Experimental results

[experimental] K2ReF6 (P-3m1, 9 atoms per cell, diffraction): volume of the unit cell = 138 Å³, or 15.34 Å³ per atom
[experimental] C6H8ON2S (P21/c, Z = 4, 150 K, diffraction): volume of the unit cell = 744 Å³, or 10.33 Å³ per atom